First-principles data

With r2SCAN+rVV10, we obtain for Cs7Pb7O9(BO3) in R3 an E_f of -1.52 eV per atom.
Calculations on RbLaO2 in P63/mmc with r²SCAN yield a lowest Γ-point phonon frequency excluding acoustic modes (imaginary reported as negative) of 37.32 cm^-1, an average high-frequency dielectric constant of 3.549, an orientationally averaged refractive index in the long-wavelength limit of 1.884 and a signed birefringence (nε − nω) of -0.146.
Calculations on Se-site F in Ga2TeSe4 in I4/m, no. 87 (Δμ at the growth limit of lowest defect ΔHf) with r2SCAN+rVV10 with HSE06 band edges yield a formation energy at the VBM for charge state +1 of 0.53 eV, a formation energy at the VBM for charge state 0 of 1.89 eV and a formation energy at the VBM for charge state -1 of 2.89 eV.
Calculations on Tl3Tb2ErSe6 in C2/m, no. 12 with r2SCAN+rVV10 yield a V/N of 28.4 Å^3/atom.
With r2SCAN+rVV10, we obtain for Fr2RbCmCl6 in Fm-3m an electron DOS mass mde of 17 m0, a Nc at 300 K of 1.7e+21 per cm³, a separation between the lowest conduction band and the next one of the same spin of 0.15 eV, a spin splitting between the conduction band edges of 0.51 eV, a hole effective mass of 4.6 m0 and an effective hole mass for density of states calculations of 6.4 m0.
With r²SCAN, we obtain for Dy3GaO6 in Cmc21 (remark: 4f levels left out) a switching energy barrier ΔE (upper limit) of 223 meV/atom, an upper bound on the polar well depth of 223 meV/atom, an upper bound on the ideal switching field of 195 MV/cm and an E_nonpolar − E_polar of 223 meV/atom.
With r2SCAN+U, we obtain for AgCuNi2F8 in Cmmm a hull distance of 50 meV/atom and a theoretical density of 5.06 g/cm³.
With r²SCAN, we obtain for the FeRu/a-Al2O3 interface (remark: a learned potential made the glass) a Φm of the separated electrode of 4.52 eV and an unrelaxed work of adhesion of 1.45 J m⁻².
With r²SCAN, we obtain for zircon-type NbBO4 a theoretical band-gap energy of 3.11 eV.
Calculations on a 2D slab of 2H-SnS2 in P-3m1, no. 164 (3 monolayers) with rev-vdW-DF2 yield a cleavage energy of 0.30 J m⁻².
With revTPSS, we obtain for half-Heusler LiAlGe a V/N of 17.8 Å^3/atom. Experiment gives LiAlGe (F-43m) a volume of 17.81 Å³/atom (293 K, diffraction).
With N12, we obtain for HfPdAl2 in P4/mmm, no. 123 a theoretical band-gap energy of 0.00 eV.